DFT results

- RbYTe2 in P63/mmc: HSE06 calculated band gap 2.09 eV
- Li2ZnGa2 in R-3m: r²SCAN share of sunlight that a flat surface absorbs 28 %, plasmonic quality −ε1/ε2 at 250 nm 1.98, reflectance at 250 nm 74 %, transmittance of daylight through a film 10 nm thick 17 %, contrast of the reflectance between polarisations at 250 nm 0 points
- silver chromium oxide (Ag₂CrO₄) in I4̄2d: r2SCAN+U net magnetic moment 0.00 μB per atom
- thallium platinum selenide (Tl₂PtSe₂) in Cmmm: HSE06 calculated least direct gap 0.95 eV
- I₂O₆Sr in P3̄: HSE06 calculated least direct gap 5.69 eV
- manganese chromium selenide (MnCrSe₂) in P3̄m1: PBE largest atomic moment 3.97 μB, magnetisation 0.16 T, size of the spin polarisation at Fermi level 99 %, lead of parallel spins over the best other order -71 meV per magnetic atom
- GaAl3N4 in P-4m2: PBEsol volume 10.7 Å³ per atom
- B1 SeSr: HSE06 calculated least direct gap 3.74 eV [experiment: smallest direct gap = 4.47 eV (NaCl type, single crystal, 2 K, direct gap at X point)]
- LuAsO4 in I41/amd: PBEsol density 6.859 g/cm³, mean distance to the nearest neighbour 1.798 Å, lattice constant a 6.975 Å, lattice constant c 6.249 Å, mean distance from the As site to its 4 nearest neighbours 1.708 Å [experiment: a = 6.952, c = 6.23 Å (zircon)]
- lithium aluminum hydride (Li₄Al₃H₁₃) in P4̄3m: r²SCAN volume 22.8 Å³ per atom
- ClCs₅S₂ in Pna2₁: r2SCAN+rVV10 energy above competing phases 34 meV/atom
- B₂BaO₆Sn in P312: HSE06 calculated band gap 4.60 eV
- Li2GeO3 in P61: r²SCAN net magnetic moment 0.00 μB per atom
- CuAuI2 in I-42d: DD-r2SCANH with spin-orbit coupling calculated band gap 1.41 eV
- zinc-blende BeSe in F-43m, -2.25% biaxial strain in the (001) plane: AM05 calculated band gap 2.30 eV [experiment: unstrained BeSe (F-43m): band gap = 4.2 eV]
- lithium zinc fluoride (LiZnF₃) in Pm3̄m: HSE06@PBE calculated band gap 5.58 eV
- matlockite-type ClEuO: r²SCAN largest atomic moment 6.00 μB, magnetisation 1.31 T, size of the spin polarisation at Fermi level 100 %, lead of parallel spins over the best other order 1 meV per magnetic atom
- rubidium mercury oxide (Rb₂HgO₂) in I4/mmm: r2SCAN+rVV10 bulk modulus 32 GPa
- YIn6P7S28 in I-4: r²SCAN density 2.96 g/cm³, energy above competing phases 33 meV/atom, cohesive energy 3.54 eV/atom
- BaFe2O3S in P-31m: PBE density 4.43 g/cm³, energy above competing phases 54 meV/atom, cohesive energy 5.05 eV/atom
- YPt2Sn in Fm-3m, (111) surface: r²SCAN work function 4.43 eV
- cesium barium fluoride (CsBa₂F₅) in Imm2: r²SCAN formation energy -3.79 eV per atom
- BLiO₄Si in I4̄: PBEsol lowest optical phonon at the zone centre (negative if imaginary) 259.8 cm⁻¹, mean lattice thermal conductivity at 300 K 24.96 W/(m K), lattice thermal conductivity across the c axis at 300 K 25.28 W/(m K), lattice thermal conductivity along the c axis at 300 K 24.33 W/(m K), mean lattice thermal conductivity at 300 K with a single isotope of each element 25.44 W/(m K)
- scandium gallium aluminum nitride (ScGaAl₂N₄) in P4mm: PBEsol bulk modulus 231 GPa
- intermetallic BaSrHg₄ in Immm: r²SCAN density 9.30 g/cm³, energy above competing phases 5 meV/atom, cohesive energy 1.51 eV/atom, states at Fermi level 0.63 per eV per atom
- BaCO₃ in R3m: HSE06@PBE calculated smallest direct gap 6.674 eV
- fluorite-type H₂Sc in Fm3̄m: PBE lowest optical phonon at the zone centre (negative if imaginary) 983.2 cm⁻¹
- titanium chromium arsenide (TiCrAs) in P6̄2m: LDA net magnetic moment 0.00 μB per atom
- CsPCl6 in C2/c: HSE06 calculated band gap 3.27 eV
- actinium chloride (AcCl) in P6₃/mmc: r2SCAN+rVV10 formation energy -1.81 eV per atom
- cubic Ba₂CaO₆W, temperature: 300: self-consistent phonons (a learned potential corrected by r2SCAN, on DFT's structure as the potential relaxed it when warm) lowest static frequency in the superlattice at 300 K by SCPH in a potential corrected to r2SCAN -4 cm⁻¹, static frequency of the softest mode that doubles the cell at 300 K by SCPH in a potential corrected to r2SCAN 65 cm⁻¹, static frequency of the lowest optical mode at Γ at 300 K by SCPH in a potential corrected to r2SCAN -4 cm⁻¹, anharmonicity σ at 300 K by SCPH in a potential corrected to r2SCAN 0.24, volume at 300 K by SCPH in a potential corrected to r2SCAN 15.00 Å³ per atom, vibrational free energy at 300 K by SCPH in a potential corrected to r2SCAN 13.7 meV per atom [experiment: Ba2CaO6W (I4/m): volume = 14.81 Å³/atom (diffraction)]
- sodium indium oxide (NaInO₂) in R3̄m, ε_biax = +3.6% in the (0001) plane: PBEsol volume 13.0 Å³ per atom